First-principles data

r2SCAN meta-GGA gives V6RhAu (space group Pm-3) a D_calc of 9.06 g/cm3. r2SCAN with HSE06 band edges predicts that lithium at the magnesium position (Li_Mg) in Mg₂GeSiN₄ (space group Pmn2₁, no. 31) (remark: further charges may be stable) has a ZPL of the conduction-band-to-defect transition (initial charge state 0) of 2.84 eV, a relaxation energy for electron capture in charge state 0 of 0.59 eV, a mean phonon energy of the q → q − 1 electron-capture transition with q = 0 of 75 meV, a lower-bound estimate of the Huang–Rhys parameter S for electron trapping in charge state 0 of 7.9, a classical energy barrier to non-radiative electron capture by the defect in charge state 0 of 2.15 eV and a peak photon energy emitted if electron capture by the 0 charge state is radiative of 2.25 eV. SevenNet-l3i5 (machine-learned potential) gives BaLaZn₂Si₂ (space group P3̄m1, no. 164) a lowest Γ-point phonon frequency excluding acoustic modes (imaginary reported as negative) of 56.01 cm-1. WC predicts that a (010)-oriented surface of SrTiO₃ (space group P2₁/m, no. 11) (7.7 Å slab) has a surface ionization potential (IP) of 4.87 eV. Measurements on SrTiO3 (cubic perovskite, Pm-3m) find a surface ionisation energy of 7.5 eV ((001) face, photoelectron spectroscopy). r2SCAN meta-GGA predicts that NaAgSiF₆ (space group P2₁2₁2₁, no. 19) has a V/N of 13.5 Å³ per atom. r2SCAN meta-GGA predicts that Ta₂Rh₅Pt (space group Pbam, no. 55) has a mean net atomic charge of Ta from Bader analysis of 1.64 e, a mean net atomic charge of Rh from Bader analysis of -0.48 e and a mean net atomic charge of Pt from Bader analysis of -0.86 e. HSE06 hybrid DFT gives a tellurium-on-zinc antisite (Te_Zn) in Zn₃Te₂Se (space group Cc, no. 9) (crystallographic site 4a located at 0.03, 0.42, 0.02) an ε(1−/2−) − Ev of 1.66 eV and an Ec − ε(1−/2−) of 0.57 eV. r2SCAN meta-GGA gives Ti2RuZn (space group P4/mmm) a ρ × λ (worst axis) of 26.5 ×10⁻¹⁶ Ω m². MS2 gives Pb2Nb2O3(SeO3)4 (space group C2/c) an a-axis length of 26.651 angstrom, a cell length b of 7.071 angstrom, a cell length c of 7.706 angstrom and a beta of 94.41 degrees. MACE-MPA-0 (machine-learned potential) gives Yb2AgAuIn4 (space group Amm2) a V/N of 24.3 Å³ per atom. r2SCAN meta-GGA predicts that MAX-phase Nb₂GeC has a magnetic moment of 0.00 Bohr magnetons per atom. HSE06@PBE predicts that a (100)-oriented surface of GaAlN₂ (space group Pca2₁, no. 29) (10.9 Å slab) has a computed lowest direct bandgap of 3.515 eV. r2SCAN with hybrid band edges gives a 4H-SiC channel with a Tb₀.₆Si₀.₄O₁.₇ dielectric (remark: a learned potential made the glass; this method failed a lab check: barrier for electrons; 4f levels left out) a conduction-edge offset (Tb₀.₆Si₀.₄O₁.₇ minus 4H-SiC) of 1.021 eV. r2SCAN+SOC gives Ti4CoNi3 (space group Pmma) a spin magnetization of 0.14 T. r2SCAN meta-GGA predicts that Y₃Mg₂Ga (space group P3̄m1, no. 164) has a ρ × λ (worst axis) of 20.5 ×10⁻¹⁶ Ω m². HSE06+SOC predicts that holes in BaTi2O5 (space group C2) has an absolute Seebeck coefficient S(T = 900 K) at doping level N = 1e+18 cm⁻³ of 745 μV/K, an absolute Seebeck coefficient S(T = 900 K) at doping level N = 1e+19 cm⁻³ of 547 μV/K, an absolute Seebeck coefficient S(T = 900 K) at doping level N = 1e+20 cm⁻³ of 348 μV/K and an absolute Seebeck coefficient S(T = 900 K) at doping level N = 1e+21 cm⁻³ of 153 μV/K. r2SCAN meta-GGA predicts that the (10-10) surface of Sr3Al3Ge2SbO14 (space group P321) (ending in O over Sr) has an outward relaxation of surface O atoms relative to the slab center of -0.10 angstrom. PET-OMAD-S (machine-learned potential) gives Cd3Zn (space group Fm-3m) (remark: doubtful: the cell is unstable against strain in DFT) an elastic modulus C11 of 42.56 GPa, an elastic modulus C12 of 65.00 GPa and an elastic modulus C44 of -5.13 GPa. r2SCAN+rVV10 predicts that MnFeTe₂ (space group P4̄m2, no. 115) has an average Bader volume of Mn of 14.2 Å³, an average Bader volume of Fe of 14.9 Å³ and an average Bader volume of Te of 38.8 Å³. r2SCAN+rVV10 predicts that Sc₅PTe₅ (space group C2/m, no. 12) has an interband ε2 at 0.5 eV of 3.5, an interband ε2 at 0.75 eV of 4.7, an interband ε2 at 1 eV of 7.9, an interband ε2 at 1.25 eV of 5.6, an interband ε2 at 1.5 eV of 4.7 and an interband ε2 at 2 eV of 6.8. r2SCAN meta-GGA gives face-centered cubic Li a ħω_ln of 19 meV, a ħω̄_2 of 25 meV, an EPC constant λ × second moment of the phonon energy ⟨ω²⟩ of 220 meV², a phonon energy at which the cumulative electron-phonon coupling λ(ω) reaches half its total of 21 meV and an energy of the highest-frequency phonon mode of 43 meV. r2SCAN meta-GGA gives ZnGaPS (space group R3m) a bulk modulus B of 82 GPa. AMSET without the carriers' screening of phonons (r2SCAN's bands fitted to HSE06's, with spin-orbit coupling) predicts that BaCuScTe₃ (space group Cmcm, no. 63) has a fraction of electron scattering due to polar phonons in the pure crystal at 600 K of 99 %, an n-type power factor anisotropy at 600 K (AMSET, best-axis peak over worst-axis value at the same doping) of 5.4, a maximum n-type power factor along the best axis at 600 K (AMSET) of 11.1 μW/(cm K²), an n-type electrical conductivity from AMSET at a carrier density of 10¹⁹ cm⁻³ and T = 600 K of 27 S/cm and an electron mobility at n = 10¹⁹ cm⁻³ and 600 K (AMSET) of 17 cm²/(V s). HSE06 hybrid DFT gives SnZn₄Te₅ (space group Imm2, no. 44) a lowest Γ-point phonon frequency excluding acoustic modes (imaginary reported as negative) of 22.91 cm-1. r2SCAN+rVV10 predicts that Co₂Si (100) grown on CoAl (110) has an ideal work of separation of 3.97 J/m2, a d_min (film–substrate) of 2.17 angstrom and a contact potential difference V_CPD of -0.59 eV. r2SCAN meta-GGA predicts that ZrPd₇Sb₂ (space group I4/mmm, no. 139) has a Vzz(Zr) of -0.92 ×10²¹ V/m², an asymmetry parameter of the electric field gradient at Zr of 0.00, an unsigned quadrupole coupling constant (QCC) of Zr of 3.90 MHz, a max. NQR freq. (Zr) of 1.17 MHz, a Vzz(Sb) of -5.31 ×10²¹ V/m² and an asymmetry parameter of the electric field gradient at Sb of 0.00. r2SCAN meta-GGA predicts that Ni₆CuSb (space group P6̄m2, no. 187) has a magnetic moment of 0.00 Bohr magnetons per atom. r2SCAN meta-GGA predicts that Ni₄Ge₃Te (space group Pmm2, no. 25) has an interband ε2 at 0.5 eV of 82, an interband ε2 at 0.75 eV of 42, an interband ε2 at 1 eV of 29, an interband ε2 at 1.25 eV of 25, an interband ε2 at 1.5 eV of 20 and an interband ε2 at 2 eV of 16. DFT (PBEsol) gives a (112̄0)-cut slab of Ga₄N₃P (around 8 Å in thickness, indices relative to the ordered structure's axes, outermost P exchanged for As) a CBM depth below vacuum of 4.37 eV. r2SCAN+rVV10 predicts that a (101)-oriented surface of La₈SnBi₅ (space group I4̄, no. 82) (LaBi-terminated, with 2 La beneath and, on the other side, Bi-terminated, with La, Bi and 2 La beneath) has an average surface formation energy of 0.97 J/m2 and a tensile surface stress averaged over both faces and all in-plane directions of 0.4 N/m. r2SCAN meta-GGA predicts that LaMgIn (space group Imma, no. 74) has a V/N of 27.1 Å³ per atom. r2SCAN meta-GGA predicts that a neutral vacancy on the yttrium sublattice (V_Y) in YBO₂Se (space group Cmc2₁, no. 36) (Y-rich) has a formation energy of the unrelaxed defect of 11.43 eV and a net moment change of 1 μ_B.